BiCoSeO₆ (#163) by r²SCAN+U → electron effective mass 0.98 electron masses
SrTaO₂N (#9), 600 K by DFT (r2SCAN) → frequency below which heat is carried (50%) 126 cm-1, frequency below which heat is carried (90%) 591 cm-1
Sr₃Ga₃SbSi₂O₁₄ (#150), H interstitial, in the growth limit that most favours this defect by r²SCAN with HSE06 band edges → formation energy with Fermi level in mid gap 0.44 eV
MgZnSe₂ (#31), substitutional Li on the Zn site by r²SCAN+rVV10 with HSE06 band edges (remark: further charges may be stable) → emission width at 300 K (electron capture at charge 0) 0.40 eV
Cs₃NaPb₄ (#63) by DFT (r2SCAN) → rms displacement at 298 K (Pb, a) 0.195 Å, rms displacement at 298 K (Pb, b) 0.186 Å, rms displacement at 298 K (Pb, c) 0.177 Å
I4/mcm TlInSe2(100) on Fm-3m SrF2(111) by r²SCAN+rVV10 → work of separation 0.250 J/m², shortest distance across 3.26 Å, interface dipole 0.290 eV
Nb₂V₂N₅ (#88) by DFT (r2SCAN) → formation energy -1.15 eV per atom
lacunar spinel GaMo₄S₈ (#216) by DFT (r2SCAN) → mean Bader basin volume (Ga) 12.6 Å³, mean Bader basin volume (Mo) 12.8 Å³, mean Bader basin volume (S) 21.3 Å³
LaYCo₄P₄ (#123) by DFT (r2SCAN) → magnetisation 0.25 T, spin polarisation at Fermi level 14 %
Ra2ZrTaO6 (P63/mmc) by DFT (r2SCAN) → shear modulus 83 GPa, Young's modulus 210 GPa
CaMn2Ge2 (Fmmm) by hybrid DFT (HSE06) → density of states within about 0.4 eV of the Fermi level 0.310 states/eV per atom, spin polarisation near the Fermi level -27.92 %, largest spin moment on one atom 4.293 μB; vs expt.: CaMn2Ge2 (I4/mmm): ordered moment 2.67 μB (for Mn, 2 K, neutron powder diffraction)
BaIn₂P₂ (#194), 300 K by r²SCAN+rVV10 → frequency below which heat is carried (50%) 47 cm-1, frequency below which heat is carried (90%) 106 cm-1
Ti3AuGa2 (P4/mmm) by DFT (r2SCAN) → plasma frequency 3.64 eV, rms Fermi velocity 3.44 ×10⁵ m/s, resistivity times mean free path 13.5 ×10⁻¹⁶ Ω m², lowest plasma frequency 2.80 eV, highest plasma frequency 4.00 eV, resistivity times mean free path along best axis 11.4 ×10⁻¹⁶ Ω m²
BeHgCuS₃ (#44) by MACE-MPA-0 (machine-learned potential) (remark: without LO-TO splitting) → highest zone-center phonon 493 cm⁻¹
MnWO4 (P2/c) by r²SCAN+U → magnetic moment 0.00 μB per atom
ScRhP (#11) by DFT (r2SCAN) → interband ε2 (3 eV) 16, interband ε2 (5 eV) 8.6
Hf₂TaSe₄Te₂ (#156), -1% [1-100] uniaxial strain by HSEsol+SOC → calculated band gap 0.00 eV
TaBeB (11-21) (#187) by DFT (r2SCAN) → surface energy 3.93 J/m²
Hf₃NiAl₂C (#227) by DFT (r2SCAN) → electrons per atom (filled shells, Hf 5d) 3.0, band centre from the Fermi level (filled shells, Hf 5d) -2.44 eV, electrons per atom (filled shells, Ni 3d) 8.8, band centre from the Fermi level (filled shells, Ni 3d) -2.12 eV, electrons per atom (filled shells, Al 3p) 2.5, band centre from the Fermi level (filled shells, Al 3p) -3.07 eV
ThCoGe (#63) by DFT (r2SCAN) → calculated band gap 0.00 eV
Ni₄Be₃Si₂ (0001) (#166), NSP calculation by DFT-PBEsol → work function 4.88 eV
BiSnF₅ (#8) by DFT (r2SCAN) → field gradient Vzz (Bi) -11.9 ×10²¹ V/m², field gradient's asymmetry (Bi) 0.26, quadrupole coupling size (Bi) 121 MHz, highest NQR line (Bi) 20.1 MHz, field gradient Vzz (Sn) -9.99 ×10²¹ V/m², field gradient's asymmetry (Sn) 0.15
MgAuF₅ (#2) by DFT (r2SCAN) → shear modulus 22 GPa, Young's modulus 56 GPa
TaNbC₂ (#8), using the TaNbN₂ cell parameters by revTPSS → density of states within about 0.2 eV of the Fermi level 0.635 states/eV per atom